Computed values

Measurements on SnNiF6 (R-3) find a volume of 13.18 Å³/atom (diffraction). At the r2SCAN+U level, SnNiF₆ (space group No. 148) shows an orientation-averaged linear expansion coefficient α(300 K) of 23.0 ppm/°C, a mean Gruneisen coefficient γ(300 K) of 0.62, a thermal pressure coefficient at room temperature of 1.6 MPa/K, a ZPE-induced relative change in equilibrium volume of 1.31 % of volume, a V(300 K) of 13.28 Å3/atom and a theoretical density at a temperature of 300 K of 4.55 g/cc.